Simulation summary

LDA predicts that a 2D sheet of 4H-CdI₂ (P6₃mc) (1 layer thick) has a hole mass (harmonic mean over directions) of 0.651 m_e.
MS2 predicts that AlBN₂ (R3m) (+3% equibiaxial strain in (0001)) has a hole mass (harmonic mean over directions) of 0.715 m_e, an energy relative to the unstrained cell of 26.13 meV/atom and a mean in-plane stress, positive in tension of 16.48 GPa.
GLLB-SC gives Bi₂Mg₂Ca (P-3m1) (at a pressure of 2 GPa) a hole mass (harmonic mean over directions) of 0.178 m_e. Experiment gives Bi2Mg2Ca (P-3m1) at ambient pressure a hole mass of 0.46 m_e (single crystal, density-of-states mass from room-temperature Seebeck and Hall data).
PBE+D4 gives CdZn2SSe2 (I-4m2) a hole mass (harmonic mean over directions) of 0.239 m_e.
LDA gives BN (F-43m) (at 6 GPa) a hole mass (harmonic mean over directions) of 0.523 m_e.
r2SCAN predicts that tetragonal BaO₂ (I4/mmm) (at a pressure of 2.5 GPa) has a hole mass (harmonic mean over directions) of 3.005 m_e.
GLLB-SC predicts that rock-salt CaS (ε_[001] = +1.2%, uniaxial) has a hole mass (harmonic mean over directions) of 0.601 m_e.
LDA gives Zn₃Cd₃STe₅ (Cm) a hole mass (harmonic mean over directions) of 0.191 m_e.
revTPSS gives ordered Hg₀.₅Zn₀.₅S (P6₃mc) a hole mass (harmonic mean over directions) of 0.228 m_e.
PBEsol predicts that cubic double perovskite GaSr₂SbO₆ (+1% equibiaxial strain in (110)) (remark: doubtful) has a hole mass (harmonic mean over directions) of 0.964 m_e.
PBEsol predicts that GaNbO4 (C2/m) (remark: doubtful) has a hole mass (harmonic mean over directions) of 2.375 m_e.
r2SCAN+D4 gives zinc-blende BP ([110], [001] shear strain component = +1.12%) a hole mass (harmonic mean over directions) of 0.267 m_e, an energy relative to the unstrained cell of 0.906 meV/atom and a shear stress of 2.273 GPa.